We ran r²SCAN+rVV10 on SnAuBaTe₃ (P2₁/m) and found that its N_5d(E_F) of Ba in states/(eV·Ba atom) is 0.15, its N_5d(E_F) of Au in states/(eV·Au atom) is 0.14, its N_5s(E_F) of Sn in states/(eV·Sn atom) is 0.38, its N_5p(E_F) of Sn in states/(eV·Sn atom) is 0.041, its N_5s(E_F) of Te in states/(eV·Te atom) is 0.007 and its N_5p(E_F) of Te in states/(eV·Te atom) is 0.43.

When Ba₂Ge₃ (Imm2) is calculated with r2SCAN meta-GGA, the Drude plasma energy ħΩ_p is 2.91 eV, the square root of the mean-square Fermi velocity is 4.86 ×10⁵ m/s, the ρ·λ is 29.1 ×10⁻¹⁶ Ω m², the minimum unscreened plasma frequency is 1.40 eV, the Drude plasma energy (maximum over directions) is 4.44 eV and the ρ_0λ along the best axis is 13.2 ×10⁻¹⁶ Ω m².

When La7Rh5In6Ge3 (P-6) is calculated with r2SCAN meta-GGA, the average La Bader charge is 1.44 e, the average Rh Bader charge is -1.18 e, the average In Bader charge is -0.22 e and the average Ge Bader charge is -0.95 e.

When zinc-blende ZnSe (F-43m) is calculated with GW (G₀W₀@PBE), the theoretical band gap E_g is 2.36 eV. When it is measured, the band gap is 2.7 eV (zincblende, 298 K).

When GaZr2Te4 (P2/m) is calculated with r²SCAN+rVV10, the main component V_zz of the EFG tensor at Ga is -1.04 ×10²¹ V/m², the quadrupole asymmetry parameter for gallium is 0.54, the Ga NQCC (absolute value) is 4.32 MHz and the highest NQR transition frequency for Ga is 2.26 MHz.

When Bi₅O₇Br (Cmce) is calculated with r²SCAN+rVV10, the effective electron mass in the c direction is 0.64 m0, the electron effective mass along the a axis is 1.1 m0 and the electron m* (∥ b) is 1.6 m0.

When HfIr3Ga2 (P4/mmm) is calculated with r2SCAN meta-GGA, the Ga NQCC (absolute value) is 4.42 MHz and the highest NQR transition frequency for Ga is 2.21 MHz.

We ran r²SCAN and HSE06 on PdZnMgF₆ (P3̄1c) and found that its vibrational frequency with the highest IR intensity is 394 cm⁻¹, its integrated intensity of the strongest infrared absorption band is 858 km/mol, its total intensity of the IR-active modes is 2325 km/mol and its maximum polar-mode LO frequency ω_LO is 550 cm⁻¹.

We ran r²SCAN+rVV10 on Ga₂Sr₃As₄ (C2/c) and found that its maximum directional lattice thermal conductivity at room temperature from the Boltzmann transport equation with r2SCAN is 2.00 W/(m K).

When α-ZnP2 (P43212) is calculated with HSE06 hybrid DFT, the theoretical band gap E_g is 2.13 eV. Measurements on it find a band gap of 2.18 eV (single crystal, 293 K).

We ran r²SCAN+rVV10 on Ba2TeF2 (I4/mmm) and found that its main component V_zz of the EFG tensor at Ba is 5.22 ×10²¹ V/m², its quadrupole asymmetry parameter for barium is 0.00, its Ba NQCC (absolute value) is 29.8 MHz, its highest NQR transition frequency for Ba is 14.9 MHz, its main component V_zz of the EFG tensor at Te is 2.89 ×10²¹ V/m² and its quadrupole asymmetry parameter for tellurium is 0.00.

We ran DFT-LDA on Al₂Ga₂P₃Sb (C2) and found that its hole effective mass (harmonic mean over directions) is 0.228 m0.